DFT results

When C9H27Si3Sn (space group R32) is calculated with r2SCAN+rVV10, the formation energy is -0.19 eV per atom.

We ran r2SCAN+D3(BJ) on an ultrathin sheet of InSb3STe5 (space group Cm) (1 monolayer) (remark: doubtful) and found that its surface ionisation energy is 5.17 eV.

We ran r2SCAN+rVV10+SOC on Mg2Zr2Ga (space group I4/mmm) and found that its volume is 20.8 Å^3/atom.

When the (100) surface of HPN2 (space group P212121) (9.3 Å film) is calculated with WC (remark: doubtful: it includes the strain energy of another functional's geometry), the E_surf is 1.96 J m⁻².

When the 3d core orbital of lanthanum in La3Au3Bi4 (space group I-43d) (reference: fcc lanthanum, in space group 225) is calculated with r2SCAN, the initial-state shift is -0.07 eV.

When TaCoB (space group P21/m) is calculated with r2SCAN, the electronic DOS at the Fermi energy is 0.36 per eV per atom.

When Pd4Au3In (space group I4/mmm) is calculated with r2SCAN, the Tc using a Morel–Anderson pseudopotential μ* of 0.10 is 0.00 K and the Tc using a Morel–Anderson pseudopotential μ* of 0.16 is 0.00 K.

When YHBrI (space group R3m) is calculated with rVV10, the electron effective mass m* is 0.98 m_e.

When RbFeF4 (space group P4/mmm) is calculated with r2SCAN+U, the number of electrons in occupied 4p states per Rb atom is 6.0, the DOS-weighted average of E − E_VBM over occupied Rb 4p states is -7.90 eV, the number of electrons in occupied 3d states per Fe atom is 5.5, the DOS-weighted average of E − E_VBM over occupied Fe 3d states is -5.14 eV, the number of electrons in occupied 2p states per F atom is 5.7 and the DOS-weighted average of E − E_VBM over occupied F 2p states is -2.28 eV.

We ran r2SCAN on CaRh2TlSn (space group I4mm) (5 GPa) (remark: without LO-TO splitting) and found that its ω_max(Γ) is 250 1/cm.

When iron diantimonide (FeSb2) (space group I4/mcm) is calculated with r2SCAN, the interband part of Im ε(ω) at a photon energy of 3 eV is 26 and the interband part of Im ε(ω) at a photon energy of 5 eV is 9.8.

When Ni3VSeS3 (space group R3m) is calculated with r2SCAN, the TC is 256 K, the mean-field ordering temperature is 475 K, the θCW is 475 K and the energy span of the magnon dispersion is 469 meV.

When Ni14AlGe (space group P4/mmm) is calculated with r2SCAN, the electronic DOS at the Fermi energy is 1.14 per eV per atom.

When Nb3Sb (space group Pm-3n) is calculated with PBEsol+DMFT, the computed VBM–CBM gap is 0.00 eV. In the lab, it shows a band gap of 0 eV (a metal, no gap).

When Hf2WAl2Ga (space group C2/m) is calculated with HSE06, the density of states within about 0.2 eV of the Fermi energy is 0.435 states/eV per atom.

When C4H9NOS2 (space group P-1) is calculated with r2SCAN+rVV10, the elastic constant C45 is -2.4 GPa, the elastic constant C46 is 2.2 GPa and the elastic constant C56 is -1.7 GPa.